First-principles data

* Zr2Nb2Pd (space group I4/mmm): DFT-r2SCAN E_hull 0.0 meV atom⁻¹, E_coh per atom 5.97 eV atom⁻¹, Fermi-level density of states 0.87 per eV per atom, unenhanced Sommerfeld coefficient γ 10.30 mJ/(mol K²), calculated density 8.27 g/cm³
* Ba2Ga10IrRh3 (space group #8): PBEsol+DMFT electronic heat capacity coefficient 14.72 mJ/(mol K²)
* B6NbTa2 (space group #191): PBEsol+DMFT electronic heat capacity coefficient 7.560 mJ/(mol K²)
* I3Ni3Sb (space group #6): PBEsol+DMFT electronic heat capacity coefficient 52.535 mJ/(mol K²)
* KSnPS4 (space group P21/c): DFT-r2SCAN heat capacity Cv at 50 K 60.2 J/(mol K), heat capacity Cv at 100 K 102.2 J/(mol K), heat capacity Cv at 200 K 140.0 J/(mol K), heat capacity Cv at 298 K 155.4 J/(mol K), heat capacity Cv at 600 K 168.7 J/(mol K), heat capacity Cv at 1000 K 172.2 J/(mol K)
* Al8Ir2Rh, (001) thin film, about 11 Å thick (on the ordered crystal's own axes), with Ti for the outermost Al: PBEsol+DMFT electronic heat capacity coefficient 38.32 mJ/(mol K²)
* chromium heminitride (Cr2N) (space group #13): DFT-r2SCAN E_hull 127 meV atom⁻¹, E_coh per atom 4.37 eV atom⁻¹, Fermi-level density of states 0.10 per eV per atom, unenhanced Sommerfeld coefficient γ 0.69 mJ/(mol K²), calculated density 6.10 g/cm³ [experiment: Cr2N (hexagonal, P-31m): cohesive energy 4.78 eV per atom (atomization enthalpy at 298 K, thermochemical cycle), density 6.51 g/cm³ (theoretical)]
* La2Pd4Ge3Si (space group P-4m2): DFT-r2SCAN E_hull 15 meV atom⁻¹, E_coh per atom 4.95 eV atom⁻¹, Fermi-level density of states 0.52 per eV per atom, unenhanced Sommerfeld coefficient γ 12.3 mJ/(mol K²), calculated density 8.21 g/cm³
* AlB2-type chromium diboride (CrB2): PBEsol+DMFT electronic heat capacity coefficient 18.393 mJ/(mol K²) [experiment: Sommerfeld coefficient 12.99 mJ/(mol K²) (at a low temperature, from the heat capacity, on a single crystal)]
* Ni3Sn2(s): DFT-r2SCAN relative volume of formation -14.3 %, formation enthalpy ΔHf -128.0 kJ/mol, signed distance to the convex hull of competing phases (negative if stable) -18.5 kJ/mol
* Ag5Ba16Pt3 (space group #8): DFT-r2SCAN E_hull 41 meV atom⁻¹, E_coh per atom 3.03 eV atom⁻¹, Fermi-level density of states 0.67 per eV per atom, unenhanced Sommerfeld coefficient γ 37.7 mJ/(mol K²), calculated density 4.64 g/cm³, formation energy per atom including spin-orbit coupling -0.342 eV atom⁻¹
* AlLa2Rh2 (space group #15): DFT-r2SCAN E_hull 2 meV atom⁻¹, E_coh per atom 5.31 eV atom⁻¹, Fermi-level density of states 0.43 per eV per atom, unenhanced Sommerfeld coefficient γ 5.10 mJ/(mol K²), calculated density 7.62 g/cm³